DFT results

| compound | space group | case | experiment | method | remark | result |
|---|---|---|---|---|---|---|
| C6H3Li2N3O7 | P21, monoclinic | - | - | r²SCAN+rVV10 | - | H 1s electron count per atom (filled states) 0.6; normalized first moment of the occupied H 1s projected density of states about the VBM -6.62 eV |
| ZrGeO4 | I41/amd | - | - | DFT-r2SCAN | - | in-plane (ab) electron effective mass 0.96 m₀; c-axis electron effective mass 0.51 m₀ |
| Hf2InC (hafnium indium carbide) | R3m, rhombohedral | - | - | DFT-r2SCAN | - | σ_abs/V for a small spherical nanoparticle in water at λ = 400–700 nm 14 μm²/μm³; σ_abs/V for a small spherical nanoparticle in water at λ = 700–1350 nm 6.5 μm²/μm³ |
| Sr2Zn4SnGe3 (strontium zinc tin germanide) | P-4m2, tetragonal | 119Sn Mössbauer spectrum | - | DFT-r2SCAN | - | isomer shift at Sn nuclei (CaSnO3 or SnO2 standard) 2.12 mm/s; electric quadrupole splitting at the tin nucleus 1.50 mm/s; principal EFG component Vzz at the Sn site -18.0 ×10²¹ V/m²; Sn-site field-gradient asymmetry parameter 0.00 |
| Pd7Te (palladium telluride) | Fm-3m, cubic | - | - | DFT-PBEsol | - | ΔEf -0.14 eV/atom |
| DyPSe3S | P-1, triclinic | S_i defect | - | DFT-HSE06 | 4f levels left out | (+/2+) CTL above the VBM 0.13 eV; (+/2+) CTL below the CBM 2.00 eV; (0/+) CTL above the VBM 0.19 eV; (0/+) CTL below the CBM 1.94 eV |
| Sc6CN2 | C2/m, monoclinic | Va_C⁰ defect, C-rich | - | DFT-r2SCAN | - | E_f (unrelaxed) 2.62 eV |
| ScTiIn2 intermetallic | P4/mmm, tetragonal | - | - | DFT-r2SCAN | - | intraband plasma frequency 3.68 eV; rms electron group velocity at EF 6.37 ×10⁵ m/s; interconnect figure of merit ρλ 24.2 ×10⁻¹⁶ Ω m²; minimum plasma frequency 1.75 eV; highest plasma frequency ωp in any direction 4.33 eV; resistivity × MFP along the best axis 18.1 ×10⁻¹⁶ Ω m² |
| TiCu4Zn8 intermetallic | I4/mmm, tetragonal | - | - | DFT-r2SCAN | - | slope of ln(magnetic moment) vs. ln(volume) 3.78 |
| Zr3TaC4 (zirconium tantalum carbide) | Pm-3m, cubic | - | - | PET-MAD-S 1.6 (machine-learned potential) | - | cell volume per atom 12.5 Å^3/atom |
| MoNi3 intermetallic | P63/mmc, hexagonal | - | MoNi3 (Pmmn): volume = 11.90 Å³/atom (diffraction) | AM05 | - | cell volume per atom 11.4 Å^3/atom |
| Sr6N3Cl2F | P-3m1, trigonal | - | - | r²SCAN shifted to the HSE06 gap | - | static index of refraction (electronic only) 2.05; ion-clamped dielectric constant 4.21; refractive index at 589 nm 2.17; long-wavelength birefringence 0.013; birefringence value (Δn) at λ = 589 nm 0.008; Vd 10 |
| AlN (aluminum nitride) | - | holes | - | HSE06 + SOC | - | max. power factor/τ (T = 300 K) 7.4 ×10¹⁰ W/(m K² s); max. power factor/τ (T = 600 K) 25 ×10¹⁰ W/(m K² s); max. power factor/τ (T = 900 K) 54 ×10¹⁰ W/(m K² s) |
| Hf6NbCr2In3 intermetallic | Cmmm, orthorhombic | - | - | DFT-r2SCAN | - | cell volume per atom 19.6 Å^3/atom |
| Pb2TbUS6 (lead terbium uranium sulfide) | R3, rhombohedral | - | - | r²SCAN+rVV10 | - | cell volume per atom 26.6 Å^3/atom |
| TaB2(0001) (P6/mmm) on a SiS2(100) (Ibam) substrate | - | - | - | r²SCAN+rVV10 | this method failed a lab check: work of separation | separation work 2.20 J/m2 |
| double perovskite Ba2ZnMoO6 | - | K_Ba defect | - | r²SCAN with HSE06 band edges | - | (0/+) CTL above the VBM 0.63 eV; (0/+) CTL below the CBM 2.99 eV; (−/0) CTL above the VBM 0.68 eV; (−/0) CTL below the CBM 2.94 eV |
| C1b MnAuSn | - | - | - | r²SCAN + SOC | - | orbital magnetic moment of manganese with spins along the a axis 0.013 μB; orbital magnetic moment of gold with spins along the a axis 0.029 μB; orbital magnetic moment of tin with spins along the a axis -0.004 μB |
| Y4Ag2InAl | R-3m | - | - | DFT-r2SCAN | - | closest Y–Ag contact distance 3.10 Å; closest Y–Al contact distance 3.13 Å; closest Y–In contact distance 3.20 Å |
| Ta3S2 (tantalum sulfide) | Aem2, orthorhombic | - | - | DFT-r2SCAN | - | σ_abs/V for a small spherical nanoparticle in water at λ = 400–700 nm 11 μm²/μm³; σ_abs/V for a small spherical nanoparticle in water at λ = 700–1350 nm 2.6 μm²/μm³ |
| Zr2NiRuBi2 | I-42d | - | - | DFT-r2SCAN | signs depend on the cell's orientation | 41 component of the linear electro-optic tensor r -0.54 pm/V; 63 component of the linear electro-optic tensor r -0.17 pm/V |
| AgMnF4 (silver manganese fluoride) | I41md, tetragonal | - | - | r²SCAN + SOC | - | Ag orbital moment for magnetization along the c axis 0.007 μB; orbital magnetic moment of silver with spins along the a axis 0.008 μB |
| Hg4Zn4SeSTe6 | P1 | +1.2% biaxial strain in the (001) plane | - | DFT-r2SCAN | - | E_strain 2.061 meV/atom; direction-averaged in-plane stress σip (positive for tension) 0.953 GPa |
| Nb3Mo2 intermetallic | P-3m1, trigonal | - | - | r²SCAN+rVV10 | - | Drude plasma frequency for E ∥ a 7.28 eV; Drude plasma frequency for E ∥ b 7.28 eV; plasma frequency along the c axis 4.58 eV; largest principal value of the plasma frequency tensor 7.28 eV |